First-principles data

## NiV2O6 (nickel metavanadate) [#15]
r2SCAN+U results
Curie point: 6.8 K
mean-field ordering temperature: 10 K
Curie–Weiss θ: 10 K
total magnon bandwidth W_mag: 5.2 meV
spin wave stiffness D: 9.3 meV Å²
exchange stiffness A: 0.06 pJ/m
measured: NiV2O6 (P-1): Curie-Weiss temperature 6.8 K (for Ni, from a Curie–Weiss fit, on a polycrystal)